First-principles data

- largely disordered Cd$_{3}$Mo–amorphous HfO$_{2}$ interface, with 4.5 interfacial O atoms per nm²: DFT-r2SCAN (remark: a learned potential made the glass; this method failed its lab check) effective work function (EWF) 4.833 eV
- CdZnTe2 (Cm), interstitial Cd, in the growth that favours it most: r2SCAN+rVV10 with HSE06 band edges defect formation energy at mid-gap 1.64 eV
- URb₂Se₃S (Immm): r2SCAN+rVV10 hole effective mass along the b axis 0.54 m_0, hole eff. mass (c direction) 0.96 m_0, a-axis hole effective mass 2.0 m_0
- tetragonal SBT: DFT-HSE06 electronic contribution to the dielectric constant 5.09, index of refraction 2.26, birefringence Δn 0.094, reflectance in the transparent region below the gap 0.149, high-frequency polarizability α$_{∞}$ 25.9 Å³ per formula unit; vs expt.: SrBi2Ta2O9 (Cmc21): electronic permittivity 5.3, refractive index 2.25 (film, at 1064 nm)
- Pd2ZrIn (Fm-3m), neutral Zr vacancy, Zr-rich: DFT-r2SCAN unrelaxed formation energy E$_{f}$ 2.76 eV, net moment change 0.0 μB
- Mn-Fe-Co-Al compound Mn$_{9}$FeCo$_{8}$Al$_{18}$ (C2/m): DFT-PBEsol calculated density 5.86 g/cm^3, energy relative to competing phases 27 meV/atom, DOS at E$_{F}$ 0.42 per eV per atom
- Y-Cu-Sn compound YCu$_{2}$Sn$_{2}$ (P4/nmm): DFT-r2SCAN calculated density 7.44 g/cm^3
- Mn-Co-Pb compound Mn$_{2}$CoPb (F$\bar{4}$3m): DFT-r2SCAN calculated density 9.908 g/cm^3, average distance from each atom to its closest neighbor 2.735 Å, a-axis lattice constant 6.317 Å, average nearest-neighbor distance at the 8-coordinate Pb site 2.735 Å
- UK₂Te₃O₁₂ (R-3m): DFT-r2SCAN max. atomic-sphere spin moment m$_{s}$ 0.94 μB
- Ti-V compound TiV$_{3}$ (Cmcm): DFT-PBEsol lowest zone-center optical phonon frequency (negative if imaginary) 77.72 cm-1
- manganese boride (Mn$_{2}$B$_{3}$) (Cmcm): DFT-r2SCAN elastic shear modulus 161 GPa, tensile modulus 368 GPa
- sinoite (disilicon dinitride oxide): diffusion Monte Carlo on cohesion (with LDA's fixed nodes) DMC cohesive energy 6.24 eV/atom
- B19 WIr, +0.75% biaxial strain in the (100) plane: DFT-r2SCAN lowest zone-center optical phonon frequency (negative if imaginary) 91.40 cm-1
- ZrAu2 (I4/mmm), (101) surface, ending in Au over Au: DFT-r2SCAN work function 4.55 eV
- potassium sodium silver fluoride (KNaAgF$_{6}$) (C2): DFT-r2SCAN Bader volume averaged over K sites 20.7 Å^3, Bader volume averaged over Na sites 8.2 Å^3, Bader volume averaged over Ag sites 11.1 Å^3, Bader volume averaged over F sites 17.5 Å^3
- gallium aluminum nitride (GaAl$_{2}$N$_{3}$) (Imm2), +1.5% uniaxial strain along [001], other dimensions held: DD-r2SCANH theoretical smallest valence-to-conduction band gap at the same k-point 5.137 eV; vs expt.: GaAl2N3 (alloy, P63mc): band gap 4.87 eV (film, optical transmittance and reflectance)